According to r2SCAN+rVV10, BiSbAs (P3m1) has a total magnetic moment per atom of 0.00 μB/atom. According to PBEsol+D3(BJ), InAlPAs (Pmm2, orthorhombic) has a CBM effective mass of 0.10 mₑ. At the HSE06+D3 level, Sr4Pb4TeBr14 (Imm2) shows a calculated smallest direct gap of 2.98 eV, a density of 5.87 g/cm³ and a decomposition energy (negative if stable) of 22 meV per atom. At the r2SCAN level, the iridium palladium platinum phosphide IrPd6Pt9P2 (Cm, monoclinic) shows a ⟨ε2^inter⟩ (λ = 800–2500 nm) of 75.6, a spectrally averaged (700–1350 nm) volume-normalised absorption of a small nanosphere in water of 3.0 μm² per μm³ and a spectrally averaged (400–700 nm) volume-normalised absorption of a small nanosphere in water of 14.4 μm² per μm³. According to r2SCAN+rVV10, calcite (CaCO3) (10 GPa) (remark: doubtful) has a CBM effective mass of 1.76 mₑ. According to r2SCAN, SnF2 (Ama2) has a calculated E_gap of 4.40 eV. According to r2SCAN, the lithium palladium indium germanide Li3Pd3InGe5 (Pbam, orthorhombic) has a lowest intraband plasma frequency over all polarization directions of 2.00 eV, a highest Drude plasma frequency along any direction of 3.01 eV, a Fermi velocity (RMS average) of 4.21 10⁵ m/s, a ρλ figure of merit of 33.8 10⁻¹⁶ Ω m², a ρ0λ along the optimal transport axis of 28.0 10⁻¹⁶ Ω m² and a ρλ along the worst axis of 49.8 10⁻¹⁶ Ω m². At the PBEsol level, wurtzite GaN (remark: without LO-TO splitting) shows a highest phonon wavenumber at q = 0 (without LO–TO splitting) of 680 1/cm. When GaN (P63mc) is measured, the highest zone-centre phonon is 692 cm⁻¹ (300 K, inelastic x-ray scattering).